Experimental results

| composition | conventional cell volume [Å³], experimental |
|---|---|
| C21H21Br4N3O6Zn2 (R3, hexagonal axes, 342 atoms per cell, 293 K, diffraction) | 4717 |
| CaTl3 (L1_2, Pm-3m, Z = 1) | 110.3 |
| LaAl3Ni2 (Cmcm, 24 atoms per cell, diffraction) | 409.4 |
| H14C6SN8O10 (C2/c, 156 atoms per cell, 150 K, diffraction) | 1424 |
| LiNbO3 (trigonal, R3c, hexagonal axes, 30 atoms per cell, 298 K) | 318.2 |
| CuGd (CsCl type, Pm-3m, Z = 1, 298 K) | 42.91 |
| Eu2ZnGe2S6O (P-421m, 24 atoms per cell, powder XRD) | 543.8 |
| HfSiO4 (scheelite type, I41/a, 24 atoms per cell) | 232.3 |
| ZrH2 (body-centred tetragonal, I4/mmm, Z = 2, X-ray diffraction) | 55.68 |
| CeRhC2 (tetragonal CeRhC2-type, P41, 16 atoms per cell, powder XRD) | 236.6 |
| SiC (P63mc, 4 atoms per cell, diffraction) | 41.36 |
| Rb2V2CuP2O12 (P21/c, 38 atoms per cell, 100 K, diffraction) | 535.1 |
| CeZrF7 (P21, 18 atoms per cell, diffraction) | 297.8 |
| Nb5Sb4 (Ti5Te4 type, I4/m, 18 atoms per cell) | 378.3 |
| LaMnO3 (Pnma, Z = 4, diffraction) | 242.8 |
| C6H3O6N5 (Pca21, Z = 4, 90 K, diffraction) | 871.8 |
| HgTl2SiSe4 (tetragonal, I-42m, 16 atoms per cell) | 428.4 |
| CaPC2O9 (Pna21, 104 atoms per cell, 293 K, diffraction) | 1627 |
| C9H6ClNO2 (P-1, 38 atoms per cell, 293 K, diffraction) | 394.7 |
| NaCa4Si8H16O28F (Pnnm, Z = 2, diffraction) | 1245 |
| Ce2O3 (hexagonal, P-3m1, 5 atoms per cell) | 79.36 |
| Ba2La2Mn4O11 (Cmmm, Z = 2, neutron powder diffraction) | 489.1 |
| Pb5(VO4)3Cl (vanadinite, P63/m, 42 atoms per cell) | 676.3 |
| BAs (zincblende, F-43m, Z = 4, 298 K) | 109.2 |